Compound, Theory, Modulus of rigidity [GPa], Young's modulus E [GPa], Poisson coefficient, Mass per unit volume [g/cc], Bulk modulus (K) [GPa], Universal anisotropy index (5G_V/GR + KV/KR − 6), experiment
PbCl2-type ThO2, r²SCAN, 70.8, 186, 0.32, 10.6, 169, 0.47, "ThO2 (Fm-3m): shear modulus 95 GPa (typical, dense ceramic), bulk modulus 193 GPa (single crystal, 298 K, from ultrasonic single-crystal constants); ThO2 (cubic, Fm-3m): Poisson's ratio 0.28; ThO2 (face-centered cubic, Fm-3m): density 10 g/cm³ (298 K, x-ray); ThO2 (thorianite, Fm-3m): Young's modulus 242 GPa (293 K)"